Task: estimate the r2SCAN result for orthorhombic Sc4PtZn3 (#47).
Answer: spectral width of the hyperbolic regime 0.00 eV and average interband dielectric loss factor ε″ over the 800–2500 nm band 26

Task: estimate the HSE06 result for the (Y_Hf–Al_Zr) defect complex in HZO (HfZrO4) (#7) (an ordered alloy).
Answer: Eb (Fermi level in the middle of the gap, positive = bound) -0.01 eV, Eb (Fermi level at the conduction band minimum, positive = bound) -0.01 eV and Eb (neutral pair from neutral constituents, positive = bound) 1.34 eV

Task: estimate the r2SCAN+rVV10 result for tetragonal Ba5PdSe4 (#139).
Answer: K/μ 1.76, longitudinal wave velocity 3.63 km s⁻¹, transverse wave speed cT 2.06 km s⁻¹, Debye velocity 2.29 km s⁻¹, Debye temperature TD 208 K and lower limit of lattice thermal conductivity 0.40 W/(m·K)

Task: estimate the PBEsol result for cubic cesium fluorosilicate (Cs2SiF6) (#225).
Answer: volume per atom 19 Å3/atom
In the lab, Cs2SiF6 (Fm-3m) shows a volume of 19.52 Å³/atom (diffraction).

Q: What does r2SCAN give for the (N_O–F_O) defect complex in monoclinic IGZO (InGaZnO4) (#10) (an ordered alloy) (remark: F_O–N_O(+4) may not be converged; the host may rearrange around N_O(+3); N_O(+3) may not be converged)?
A: The Eb (F_O^+1 + N_O^+3 → (F_O–N_O)^+4, positive = bound) is -1.48 eV.

Q: What does r2SCAN give for hexagonal tricalcium silicate (Ca3SiO5) (#186) (at 600 K)?
A: The κL is 2.0 W/(m·K), the isotopically pure lattice thermal conductivity is 2.0 W/(m·K), the phonon thermal conductivity for a grain size of 100 nm is 1.8 W/(m·K), the phonon thermal diffusivity is 0.71 mm²/s, the isochoric volumetric heat capacity is 2.78 MJ/(m³ K) and the anharmonic phonon line width in % of frequency (heat-capacity-weighted average) is 5.5.

Q: What does LDA give for the (010) facet of monoclinic In3Al2NP4 (#8) (3.9 Å film)?
A: The theoretical lowest direct band-gap energy E_dir is 2.132 eV.

Task: estimate the r2SCAN shifted to the HSE06 gap result for rhombohedral RbZn4As3 (#166).
Answer: refractive index perpendicular to the c axis at 589 nm 3.87 and real part of the refractive index for E ∥ c at 589 nm 3.76

Q: What does HSE06 give for monoclinic SrHOI (#12) (on the lattice of SrHOBr)?
A: The theoretical lowest direct band-gap energy E_dir is 5.432 eV.

Q: What does r2SCAN+rVV10 give for rhombohedral Sr4AuSb2 (#166)?
A: The volume-normalized absorption cross section of a small nanosphere in water (400–700 nm) is 9.2 μm²/μm³ and the volume-normalized absorption cross section of a small nanosphere in water (700–1350 nm) is 6.3 μm²/μm³.

Q: What does r2SCAN give for Zn7HgSe7Te (P3m1)?
A: The theoretical band-gap energy is 0.6 eV.

Task: estimate the r2SCAN+rVV10 result for hexagonal MoTe2(0001) covered by Cr3C(010) (remark: this method failed a lab check: work of separation).
Answer: work of separation per unit area 1.74 J m⁻²

Task: estimate the r2SCAN+U result for monoclinic Ce5Nb2O12 (#12).
Answer: energy above the convex hull 14 meV atom⁻¹ and ρ 6.21 g/cc

Task: estimate the r2SCAN+rVV10 result for monoclinic RbPbTaS4 (#11).
Answer: Bader partial charge averaged over Rb sites 0.84 e, Bader partial charge averaged over Pb sites 1.15 e, Bader partial charge averaged over Ta sites 2.04 e and Bader partial charge averaged over S sites -1.01 e

Q: What does PBEsol give for wurtzite indium arsenide (+1.6% uniaxial strain along [0001], other dimensions held)?
A: The minimum optical phonon frequency ω_min at the Γ point (imaginary modes negative) is 40.41 cm^-1.

Task: estimate the r2SCAN+rVV10 result for CoAl2O4(110) covered by NiFe2O4(100) [spinel (110)].
Answer: work of separation per unit area 4.26 J m⁻², minimum atom–atom distance between film and substrate 1.88 Å and interface dipole potential -0.36 eV

Q: What does optPBE-vdW give for trigonal BaTiRuO6 (#163)?
A: The theoretical band-gap energy is 0.0 eV.

Q: What does r2SCAN give for monoclinic PdGeSb (#14)?
A: The ρλ product along the least favorable axis is 77.3 ×10⁻¹⁶ Ω m².

Task: estimate the r2SCAN, at 300 K with vibrations result for tetragonal Co9Ge4B2 (#121).
Answer: V(300 K) from r2SCAN with phonon contributions 10.83 Å3/atom

Q: What does r2SCAN+rVV10 give for glassy Hf0.65Al0.27Si0.08O1.86 (remark: a learned potential made the glass; this method failed its lab check; its conductivities tend to be low)?
A: The Allen–Feldman thermal conductivity κAF at T = 100 K is 0.381 W/(m·K), the Allen–Feldman thermal conductivity κAF at T = 150 K is 0.540 W/(m·K), the Allen–Feldman thermal conductivity κAF at T = 200 K is 0.665 W/(m·K), the Allen–Feldman thermal conductivity κAF at T = 250 K is 0.758 W/(m·K), the Allen–Feldman thermal conductivity κAF at T = 400 K is 0.915 W/(m·K) and the Allen–Feldman thermal conductivity κAF at T = 500 K is 0.965 W/(m·K).

Task: estimate the r2SCAN result for L12 CrPd3 (remark: metallic, and in good metals electrons carry most of the heat).
Answer: K/μ 2.96, longitudinal wave velocity 4.85 km s⁻¹, transverse wave speed cT 2.34 km s⁻¹, Debye velocity 2.63 km s⁻¹, Debye temperature TD 319 K and lower limit of lattice thermal conductivity 0.88 W/(m·K)

Q: What does HSE06 give for monoclinic Ce3Th2PaN6 (#12)?
A: The maximum absolute local magnetic moment on Ce (atomic-sphere integration) is 0.92 μB.

Q: What does r2SCAN give for rhombohedral CaPb3Te4 (#166)?
A: The net magnetic moment μ is 0.0 μB/atom.

Q: What does r2SCAN+D3(BJ) give for an ultrathin sheet of tetragonal Nb2Se (#129) (3 layers)?
A: The cleavage energy is 0.7 J m⁻².

Task: estimate the r2SCAN result for Mg4La2PtCu (Amm2).
Answer: E_form -0.5 eV atom⁻¹

Task: estimate the r2SCAN result for MnIr5 (Cm).
Answer: volume per atom 14 Å3/atom

Task: estimate the PBEsol result for Ni2CoAl3 (P3m1).
Answer: theoretical band-gap energy 0.0 eV

Q: What does PET-OMAD-S (machine-learned potential) give for trigonal TiSi3C4 (#156) (remark: without LO-TO splitting)?
A: The highest optical phonon frequency at Γ is 855 cm^-1.

Task: estimate the r2SCAN result for CoAsS (Pca21) (remark: without LO-TO splitting).
Answer: highest optical phonon frequency at Γ 407 cm^-1

Task: estimate the r2SCAN result for the (010) facet of orthorhombic UOsB4 (#65) (outermost layer U, subsurface 2 B).
Answer: surface formation energy 2.6 J m⁻²

Q: What does r2SCAN give for orthorhombic Hf3ZrCo (#65)?
A: The Hf 5d projected DOS at the Fermi level (states/eV per Hf atom) is 0.83, the Zr 4d projected DOS at the Fermi level (states/eV per Zr atom) is 1.23 and the Co 3d projected DOS at the Fermi level (states/eV per Co atom) is 0.51.

Q: What does PBEsol give for orthorhombic PbSn3S4 (#65)?
A: The minimum optical phonon frequency ω_min at the Γ point (imaginary modes negative) is -78.11 cm^-1.